At the r2SCAN level, WNbB2 (Pmc21) shows an imaginary part of the interband dielectric function at 0.5 eV of 81, an imaginary part of the interband dielectric function at 0.75 eV of 66, an imaginary part of the interband dielectric function at 1 eV of 36, an imaginary part of the interband dielectric function at 1.25 eV of 27, an imaginary part of the interband dielectric function at 1.5 eV of 23 and an imaginary part of the interband dielectric function at 2 eV of 16.
At the r2SCAN+SOC level, Zn2Na2O3 (P21/c) shows a relaxation-time-normalized electrical conductivity of the undoped crystal along its most conductive axis at 900 K of 0.00040 ×10¹⁸ per Ω m s, an electrical conductivity divided by relaxation time (undoped, second-best conducting axis, 900 K) of 0.00035 ×10¹⁸ per Ω m s and a relaxation-time-normalized conductivity at 900 K (undoped, third-highest principal value) of 0.00033 ×10¹⁸ per Ω m s.
According to r2SCAN+rVV10, hexagonal Cd (10-10) on a tetragonal ZnGeP2 (101) substrate has a minimum interfacial distance of 2.58 angstrom and an interface dipole Δ of -0.53 eV.
According to LDA (VWN), CoPSe (cobalt phosphoselenide) (P213) has a calculated E_g of 0.8 eV.
According to r2SCAN, AuSc2Si2 (P4/mbm) has a Sc-3d N(E_F) per eV per Sc atom of 0.75, an Au-5d N(E_F) per eV per Au atom of 0.13 and a Si-3p N(E_F) per eV per Si atom of 0.21.
At the r2SCAN+rVV10 shifted to the HSE06 gap level, C14H8F16I2N2 (P-1) shows an index of refraction at 589 nm along a principal axis tilted 40° from a of 1.54, an index of refraction at 589 nm for light polarized 21° from the c-axis of 1.55 and a principal refractive index at 589 nm (30° from b) of 1.74.
At the PET-OMat-S (machine-learned potential) level, CrCoPt6 (P4mm) (-2% biaxial strain in the (001) plane) shows a volume per atom of 14 Å^3/atom.
At the r2SCAN+rVV10 level, Na4NpO5 (I4/m) shows a volume per atom of 13 Å^3/atom. In experiments on it, the volume is 13.10 Å³/atom (298 K, diffraction).
According to r2SCAN, the ZnMg2O3(001) surface (Immm) has a surface energy per unit area of 1.0 J/m².
At the r2SCAN level, In4Ag8Sr (I4/mmm) shows an imaginary part of the interband dielectric function at 3 eV of 6.7 and an imaginary part of the interband dielectric function at 5 eV of 4.2.
At the r2SCAN level, TiSb (P213) shows an elastic modulus c11 of 209 GPa, an elastic modulus c12 of 61.5 GPa and an elastic modulus c44 of 49.4 GPa.
At the r2SCAN level, InMg2Sr (Cmcm) shows a nearest-neighbour bond length d(Mg–In) of 2.92 angstrom and a nearest-neighbour bond length d(Sr–In) of 3.53 angstrom.